At the r²SCAN level, CrY4OS6 in Pmn21 shows a formation energy per atom of -2.33 eV per atom.

At the HSE06 level, HfSc2Se4 in Cmmm (remark: doubtful: it includes the strain energy of another functional's geometry) shows a formation energy per atom of -1.73 eV per atom.

According to MACE-MPA-0 (machine-learned potential), vanadium disilicide in I4/mmm has a formation energy per atom of -0.43 eV per atom. Measurements on VSi2 (hexagonal, P6222) find a formation enthalpy of -122.2 kJ/mol (298 K).

At the r²SCAN level, potassium tantalate in Cmmm shows a formation energy per atom of -2.89 eV per atom. When KTaO3 (perovskite, Pm-3m) is measured, the formation enthalpy is -1408 kJ/mol (powder, calorimetry).

According to r²SCAN+rVV10, C5H3AgN6 in P21/c has a formation energy per atom of 0.19 eV per atom.

At the r²SCAN+rVV10 level, C17H16O3S in P-1 shows a formation energy per atom of -0.16 eV per atom.

At the r²SCAN level, CuIr2Ca8 in Cm shows a formation energy per atom of -0.19 eV per atom.

According to BLYP, Ca2N in R-3m has a formation energy per atom of -0.85 eV per atom.